{"compound": "ordered Hg0.5Cd0.5Te", "space_group": "P-4m2, No. 115", "method": "r2SCAN + SOC", "remark": "The undoped crystal's own electrons and holes change the coefficient by 10 μV/K or more up to 10¹⁸ per cm³ at 300 K, up to 10¹⁹ at 600 K and up to 10¹⁹ at 900 K, and the second set's often at heavier doping and lower temperature too. Those values, of which some even have their sign reversed, hang on the gap, and on giving electrons and holes the same relaxation time. r2SCAN usually makes a gap too narrow. HSE06 gives these bands a gap of 0.45 eV", "undoped Seebeck coefficient (300 K) [μV/K]": -128, "undoped Seebeck coefficient (600 K) [μV/K]": -91, "undoped Seebeck coefficient (900 K) [μV/K]": -79}
{"compound": "diamond (C)", "system": "magnesium-nitrogen pair (Mg_C–N_C)", "method": "r²SCAN", "binding energy (positive if they attract) (Mg_C(0) + N_C(+1) → Mg_C–N_C(+1)) [eV]": 3.15, "binding energy (positive if they attract) (Mg_C(-1) + N_C(+1) → Mg_C–N_C(0)) [eV]": 3.92, "binding energy (positive if they attract) (Mg_C(-2) + N_C(+1) → Mg_C–N_C(-1)) [eV]": 4.69}
{"compound": "L12 FePd3", "space_group": "Pm-3m, No. 221", "system": "ferromagnetic (111) planes stacked antiferromagnetically", "measured": "FePd3 (Pm-3m): saturation moment per atom 1.09 μB (experimental moment per formula unit)", "method": "PBEsol", "net magnetic moment [μB per atom]": 0.0}
{"compound": "Cr3TeBr7", "space_group": "P3m1, No. 156", "method": "HSE06", "calculated band gap [eV]": 2.3}
{"compound": "Sc8RhZn2", "space_group": "C2/m, No. 12", "method": "r²SCAN", "resistivity times mean free path along worst axis [×10⁻¹⁶ Ω m²]": 40.2, "spin polarisation of current [%]": 13}
{"compound": "BaFe4InO7", "space_group": "P21, No. 4", "system": "(001) face, outermost layer Fe, subsurface O, from the bulk band edges", "method": "r2SCAN+U", "surface ionization energy [eV]": 5.0}
{"compound": "Ca2MgSe3", "space_group": "Cc, No. 9", "method": "r²SCAN", "lowest optical phonon at the zone centre (negative if imaginary) [cm⁻¹]": 38.13, "mean electronic relative permittivity": 3.861, "long-wavelength refractive index (mean over directions)": 1.965}
{"compound": "TiCo2Al2", "space_group": "I4mm, No. 107", "system": "(100) face, 11.2 Å slab", "method": "HSE06", "net magnetic moment [μB per atom]": 0.6}
{"compound": "Mg2FeIr5B2", "space_group": "P4/mbm", "system": "(110) surface, ending in half a plane of Fe over MgIr2", "method": "r²SCAN", "surface energy [J/m²]": 2.2}
{"compound": "PbTa2O6", "space_group": "R-3m, No. 166", "method": "HSE06", "calculated least direct gap [eV]": 4.66}
{"compound": "Tl2Cu2GeTe4", "space_group": "Fmm2, No. 42", "system": "(110) face, 16.5 Å slab", "method": "r²SCAN", "surface electron affinity [eV]": 4.4}
{"compound": "Rb2SrThS4", "space_group": "P2/m, No. 10", "system": "niobium atom occupying a thorium lattice site", "method": "r2SCAN+rVV10 with HSE06 band edges", "remark": "further charges may be stable", "transition level above valence band (+1/0) [eV]": 1.57, "transition level below conduction band (+1/0) [eV]": 1.64, "transition level above valence band (0/-1) [eV]": 2.57, "transition level below conduction band (0/-1) [eV]": 0.64}
{"compound": "MnNbTe4", "space_group": "P2/m, No. 10", "method": "r2SCAN+rVV10", "quadrupole coupling size (Nb) [MHz]": 47.1, "highest NQR line (Nb) [MHz]": 7.74}
{"compound": "ScSbTe3", "space_group": "Pnma, No. 62", "system": "300 K", "method": "r2SCAN+rVV10", "lattice thermal conductivity within one 100 nm grain (a) [W/(m K)]": 0.53, "lattice thermal conductivity within one 100 nm grain (b) [W/(m K)]": 1.7, "lattice thermal conductivity within one 100 nm grain (c) [W/(m K)]": 0.29}
{"compound": "L12 CrPt3", "space_group": "Pm-3m", "method": "MACE-MPA-0 (machine-learned potential)", "remark": "without LO-TO splitting", "highest zone-center phonon frequency [cm⁻¹]": 184}
{"compound": "La3BiNSe", "space_group": "P21/m", "method": "r2SCAN+rVV10", "colour CIELAB (L*)": 62, "colour CIELAB (a*)": 0.00, "colour CIELAB (b*)": -1, "colour CIELAB (C*)": 1}